DFT (r2SCAN) gives the Zr-Nb-Al compound ZrNbAl$_4$ in F$\bar{4}$3m, No. 216 an a-axis length of 7.363 angstrom, a crystallographic density D$_x$ of 4.860 g/cm3 and a mean nearest-neighbour distance of 2.751 angstrom.

Experiment gives GdRh2Si2 (I4/mmm) a = 4.042, c = 9.986 Å (ThCr2Si2-type tetragonal, powder X-ray diffraction). DFT (PBEsol) gives GdRh2Si2 in I4/mmm an a-axis length of 4.023 angstrom and a c-axis lattice parameter of 9.967 angstrom.

DFT (r2SCAN) predicts that Si substituting for Cu (site 1 of 2) in kesterite Cu2ZnSnSe4 in I-4 (1 in 8) has an a-axis length of 5.742 angstrom, a c-axis lattice parameter of 11.52 angstrom, a mean dopant–neighbour distance over the 4 closest atoms of 2.334 angstrom and a volumetric strain based on volume per atom of 2.669 %.

DFT (r2SCAN) gives ordered Si$_{0.5}$Ge$_{0.375}$Sn$_{0.125}$ in P3m1, No. 156 an a-axis length of 3.996 angstrom, a c-axis lattice parameter of 13.18 angstrom, a crystallographic density D$_x$ of 4.092 g/cm3 and a mean nearest-neighbour distance of 2.416 angstrom.

When MgB4 (Pnma) is measured, a = 5.464, b = 4.428, c = 7.472 Å (diffraction, on the paper's own axes). RPBE predicts that MgB$_4$ (magnesium boride) in Pnma, No. 62 has an a-axis length of 5.515 angstrom, a cell parameter along the b axis of 4.422 angstrom and a c-axis lattice parameter of 7.489 angstrom.

DFT (PBEsol) gives ordered Hg$_{0.25}$Zn$_{0.75}$S in P$\bar{4}$m2, No. 115 an a-axis length of 3.860 angstrom, a c-axis lattice parameter of 11.09 angstrom, a crystallographic density D$_x$ of 5.276 g/cm3 and a mean nearest-neighbour distance of 2.352 angstrom.

Experimentally, unstrained CuAlSiTe4 (tetragonal) has a density of 4.86 g/cm³ (calculated from X-ray cell). hybrid DFT (HSE06) gives CuAlSiTe$_4$ in I$\bar{4}$, No. 82 (-2% (001) biaxial strain) an a-axis length of 5.976 angstrom, a c-axis lattice parameter of 11.44 angstrom, a crystallographic density D$_x$ of 5.113 g/cm3, a mean nearest-neighbour distance of 2.549 angstrom, a shortest Si nearest-neighbour distance of 2.526 angstrom and a distance from silicon to the furthest atom in its first coordination sphere of 2.526 angstrom.

DFT (r2SCAN) gives Ti4CoCu3 in I4mm (-1.6% biaxial strain in the (001) plane) an a-axis length of 4.241 angstrom, a c-axis lattice parameter of 12.20 angstrom, a crystallographic density D$_x$ of 6.676 g/cm3, a mean nearest-neighbour distance of 2.508 angstrom, a shortest Co nearest-neighbour distance of 2.480 angstrom and a distance from cobalt to the furthest atom in its first coordination sphere of 3.085 angstrom.

DFT (r2SCAN) predicts that Sr$_2$Ca$_4$TeSe$_5$ in C2, No. 5 has an a-axis length of 7.512 angstrom, a cell parameter along the b axis of 13.00 angstrom, a c-axis lattice parameter of 7.506 angstrom, a crystallographic density D$_x$ of 4.127 g/cm3, a mean nearest-neighbour distance of 3.009 angstrom and a cell angle beta (conventional cell) of 109.6 °.

DFT (PBEsol) gives the Pd-Cu compound Pd$_4$Cu$_5$ in I4/mmm, No. 139 an a-axis length of 7.998 angstrom, a c-axis lattice parameter of 3.635 angstrom, a crystallographic density D$_x$ of 10.62 g/cm3 and a mean nearest-neighbour distance of 2.592 angstrom.

DFT (r2SCAN) predicts that $\mathrm{Ag_{Ir}}$ in Mg-Ir-Zn compound Mg$_4$IrZn in I4/m, No. 87 (1 out of 10) has an a-axis length of 6.485 angstrom, a c-axis lattice parameter of 10.99 angstrom, a mean dopant–neighbour distance over the 10 closest atoms of 2.785 angstrom and a volumetric strain based on volume per atom of 0.696 %.

DFT (r2SCAN) predicts that the Ta-Mo compound TaMo$_6$ in R$\bar{3}$m, No. 166 (+2% (0001) biaxial strain) has an a-axis length of 4.572 angstrom, a c-axis lattice parameter of 18.86 angstrom, a crystallographic density D$_x$ of 11.04 g/cm3, a mean nearest-neighbour distance of 2.672 angstrom, a shortest Ta nearest-neighbour distance of 2.722 angstrom and a distance from tantalum to the furthest atom in its first coordination sphere of 2.797 angstrom.

DFT (PBEsol) predicts that ZrCrSb (zirconium chromium antimonide) in Pnma, No. 62 has an a-axis length of 6.843 angstrom, a cell parameter along the b axis of 4.094 angstrom, a c-axis lattice parameter of 8.033 angstrom, a crystallographic density D$_x$ of 7.821 g/cm3 and a mean nearest-neighbour distance of 2.716 angstrom.

Experiment gives LiBO2 (P21/c) a = 5.853, b = 4.346 Å (monoclinic, infinite BO2 chains, single crystal, P2_1/c setting, single-crystal XRD, on the paper's own axes). AM05 predicts that α-LiBO$_2$ has an a-axis length of 5.682 angstrom, a cell parameter along the b axis of 4.371 angstrom, a c-axis lattice parameter of 6.667 angstrom and a ∠(a, c) of 109.55 °.

DFT (r2SCAN) predicts that Cu substituting for Mg (next to 1 S and 3 Se) in Mg2Cd3S2Se3 in Cm (1 in 6) has an a-axis length of 21.84 angstrom, a cell parameter along the b axis of 4.188 angstrom, a c-axis lattice parameter of 5.884 angstrom, a mean dopant–neighbour distance over the 4 closest atoms of 2.404 angstrom and a volumetric strain based on volume per atom of -1.515 %.

DFT (r2SCAN) predicts that Sb substituting for Se (site 3 of 4) in Cd5HgSe6 in R3 (1 in 12) has an a-axis length of 7.527 angstrom, a c-axis lattice parameter of 21.60 angstrom, a mean dopant–neighbour distance over the 4 closest atoms of 2.763 angstrom and a volumetric strain based on volume per atom of 1.560 %.